Q: What does r2SCAN+rVV10 give for CrTe$_2$I [C2/m]?
A: The formation enthalpy is -0.39 eV per atom.

Task: estimate the r2SCAN result for B4 MgS.
Answer: formation enthalpy -1.65 eV per atom
In the lab, MgS (Fm-3m) shows a formation enthalpy of -346 kJ/mol (298.15 K).

Task: estimate the PET-MAD-S 1.6 (machine-learned potential) result for Mg3TaRh4 [R-3m].
Answer: formation enthalpy -0.69 eV per atom

Q: What does r2SCAN give for BaGa$_3$SbO$_5$ [P1]?
A: The formation enthalpy is -2.02 eV per atom.

Task: estimate the r2SCAN result for LiMg2TcN4 [Pmn21].
Answer: formation enthalpy -0.70 eV per atom

Task: estimate the HSE06 result for CaBi$_2$Te$_4$ [R-3m].
Answer: formation enthalpy -0.69 eV per atom

Q: What does SevenNet-l3i5 (machine-learned potential) give for Au$_9$In$_3$BiSb$_2$ [R3]?
A: The formation enthalpy is -0.10 eV per atom.

Task: estimate the PBEsol result for AcCoNi$_2$ [R-3m].
Answer: formation enthalpy -0.10 eV per atom

Q: What does r2SCAN give for Ca2MgRh4Ga3 [P-4m2]?
A: The formation enthalpy is -0.69 eV per atom.

Q: What does HSE06 give for LaGa$_2$ [Fd-3m]?
A: The formation enthalpy is -0.67 eV per atom.
When LaGa2 (P6/mmm) is measured, the formation enthalpy is -207 kJ/mol (298.15 K, liquid gallium solution calorimetry).

Q: What does SevenNet-l3i5 (machine-learned potential) give for ordered PtGe$_{0.5}$Si$_{0.5}$ [Pmma]?
A: The formation enthalpy is -0.46 eV per atom.

Task: estimate the HSE06 result for GaPO$_4$ [Pbca].
Answer: formation enthalpy -2.25 eV per atom
As measured, GaPO4 (trigonal, P3121) has a formation enthalpy of -1413 kJ/mol.

Q: What does r2SCAN+rVV10 give for LuMnAsTe [P4/nmm]?
A: The formation enthalpy is -0.98 eV per atom.

Task: estimate the LDA result for ZnCd$_2$SSe$_2$ [P3m1].
Answer: formation enthalpy -0.47 eV per atom

Task: estimate the r2SCAN result for ScPuO$_5$ [C2/c].
Answer: formation enthalpy -2.81 eV per atom

Task: estimate the r2SCAN result for La$_2$MgCoZn [P4/mmm].
Answer: formation enthalpy -0.05 eV per atom